First-principles data

optB86b-vdW run on copper monoiodide-IV finished: formation energy per atom = -0.12 eV atom⁻¹; vs experiment: CuI (marshite, F-43m): formation enthalpy -67.8 kJ/mol (298 K)
GGA-PBEsol run on ZrCu2P2 (space group P-3m1) finished: ρ_el-ph (T = 300 K, lowest-resistivity direction) = 14.21 micro-ohm cm, maximum-to-minimum directional resistivity ratio = 1.60, phonon-limited electrical resistivity at 77 K from the Ziman formula = 2.29 micro-ohm cm, phonon-limited TCR at 300 K = 0.39 % per K, electron mean free time in the Drude model at 300 K = 27.9 fs, plasma frequency (PBEsol) = 3.04 eV
HSE run on dithallium selenide (space group P31m) finished: calculated direct gap E_g^dir = 1.48 eV
GGA-PBE run on indium metal (space group Fm-3m) finished: mean density of states in a window of roughly ±0.4 eV centred on E_F = 0.496 states/eV per atom
DFT-LDA run on TaPt2Ga (space group Fm-3m) finished: lowest zone-centre optic mode frequency (negative when imaginary) = 33.79 cm-1
r²SCAN run on Zn2Ru5Se10S2 (space group Pca21) finished: theoretical density = 7.24 g/cm3, E_compound − E_competing phases = 38 meV/atom, E_coh per atom = 4.04 eV atom⁻¹
HSE run on sinoite (disilicon dinitride oxide) finished: calculated direct gap E_g^dir = 6.61 eV
HSE run on YBiOS2 (space group P4/nmm) finished: calculated direct gap E_g^dir = 1.10 eV
GGA-PBEsol run on K2NbO3F (space group I4mm) finished: atomic volume = 15.2 Å³ per atom
GGA-PBEsol run on LiMgSi (space group F-43m) finished: formation energy per atom = -0.01 eV atom⁻¹
r²SCAN+rVV10 run on CuAu-type In0.5Ga0.5P (remark: without LO-TO splitting) finished: ω_max(Γ) = 349 cm-1; vs experiment: In0.5Ga0.5P (alloy, F-43m): highest zone-centre phonon 372 cm⁻¹ (infrared transmission)
r²SCAN run on PO2 (space group Cm) finished: atomic volume = 12.8 Å³ per atom
r²SCAN run on TiP-type zirconium monoarsenide, pressurized to 16 GPa finished: mean density of states in a window of roughly ±0.2 eV centred on E_F = 0.266 states/eV per atom
r²SCAN run on B2 AuZn, pressurized to 5 GPa (remark: without LO-TO splitting) finished: ω_max(Γ) = 151 cm-1
GGA-PBEsol run on antifluorite dilithium telluride, +2.4% uniaxial strain parallel to [111] finished: atomic volume = 22.7 Å³ per atom; vs experiment: unstrained Li2Te (Fm-3m): volume 22.93 Å³/atom (diffraction)
PBE+D3(BJ) run on ZrPCl (space group P3m1) finished: static ε_r = 21.5